{"formula": "NbZr2Se4", "sg": "C2/m", "xc": "r2SCAN meta-GGA", "fractional change in magnetic moment per fractional change in volume": 1.70, "bulk modulus of elasticity [GPa]": 76.6}
{"formula": "ZrTi5Co4", "sg": "P4/mmm", "xc": "r2SCAN meta-GGA", "fractional change in magnetic moment per fractional change in volume": 1.86, "bulk modulus of elasticity [GPa]": 138}
{"formula": "Mo2V5Nb", "sg": "I4/mmm", "xc": "r2SCAN meta-GGA", "fractional change in magnetic moment per fractional change in volume": 7.08, "bulk modulus of elasticity [GPa]": 184}
{"formula": "CoNi3CaO8", "sg": "R-3m", "xc": "r2SCAN+U", "fractional change in magnetic moment per fractional change in volume": 1.24, "bulk modulus of elasticity [GPa]": 93.8}
{"formula": "Co2ZrY", "sg": "P4/mmm", "xc": "r2SCAN meta-GGA", "fractional change in magnetic moment per fractional change in volume": 1.25, "bulk modulus of elasticity [GPa]": 100}
{"formula": "Fe2La2I", "sg": "P6_3/mmc", "xc": "r2SCAN+rVV10", "fractional change in magnetic moment per fractional change in volume": 1.08, "bulk modulus of elasticity [GPa]": 50.0}
{"formula": "RhFeGe", "sg": "P4/nmm", "xc": "r2SCAN meta-GGA", "fractional change in magnetic moment per fractional change in volume": 0.53, "bulk modulus of elasticity [GPa]": 187}
{"formula": "Ni2EuP2", "sg": "I4/mmm", "xc": "r2SCAN meta-GGA", "fractional change in magnetic moment per fractional change in volume": 0.06, "bulk modulus of elasticity [GPa]": 113, "observed": "bulk modulus 147.9 GPa (high-pressure powder XRD)"}
{"formula": "Al6Zr10O", "sg": "P-31m", "xc": "r2SCAN meta-GGA", "fractional change in magnetic moment per fractional change in volume": 8.47, "bulk modulus of elasticity [GPa]": 103}
{"formula": "TiYSb", "sg": "P4/nmm", "xc": "r2SCAN meta-GGA", "fractional change in magnetic moment per fractional change in volume": 1.43, "bulk modulus of elasticity [GPa]": 87.9}
{"formula": "Al3Ga2Ba4", "sg": "C2/m", "xc": "r2SCAN meta-GGA", "fractional change in magnetic moment per fractional change in volume": 0.96, "bulk modulus of elasticity [GPa]": 22.6}
{"formula": "Ru5VTa6", "sg": "Cmmm", "xc": "r2SCAN meta-GGA", "fractional change in magnetic moment per fractional change in volume": 16.8, "bulk modulus of elasticity [GPa]": 259}
{"formula": "K2Cr3As3", "sg": "Amm2", "xc": "r2SCAN meta-GGA", "fractional change in magnetic moment per fractional change in volume": 0.44, "bulk modulus of elasticity [GPa]": 30.6}
{"formula": "SnTi3O", "sg": "Pm-3m", "xc": "r2SCAN meta-GGA", "fractional change in magnetic moment per fractional change in volume": 1.33, "bulk modulus of elasticity [GPa]": 142}
{"formula": "Ga5Co2Ti4", "sg": "P2/m", "xc": "r2SCAN meta-GGA", "fractional change in magnetic moment per fractional change in volume": 3.11, "bulk modulus of elasticity [GPa]": 128}
{"formula": "Mn2CrTe6", "sg": "P-31m", "xc": "r2SCAN+rVV10", "fractional change in magnetic moment per fractional change in volume": 0.43, "bulk modulus of elasticity [GPa]": 32.2}